Task: estimate the M06 result for Ga2AlN3 (Imm2) (+2% biaxial strain in the (001) plane).
Answer: computed smallest direct gap 4.237 eV
When Ga2AlN3 (alloy, P63mc) is measured, the band gap is 4.09 eV (film, photoluminescence peak).

Q: What does HSE give for Au3PS4 (I-42m)?
A: The computed smallest direct gap is 0.984 eV.

Task: estimate the HSE03 result for Zn4AsPN6 (Cm).
Answer: computed smallest direct gap 3.746 eV

Task: estimate the HISS+SOC result for the (110) facet of BaTiV2O8 (C2/m) (4.7 Å film).
Answer: computed smallest direct gap 4.874 eV

Task: estimate the HSE result for Ag2CO3 (P21/m).
Answer: computed smallest direct gap 2.824 eV

Task: estimate the rVV10 result for YbCl2 (P-3m1) (remark: doubtful: two programs disagree under rVV10).
Answer: computed smallest direct gap 0.553 eV

Q: What does DD-RSH-CAM give for CsK2PO4 (I-42m) (at 5 GPa)?
A: The computed smallest direct gap is 8.778 eV.

Task: estimate the r²SCAN result for Ga2BPAs2 (Imm2).
Answer: computed smallest direct gap 0.913 eV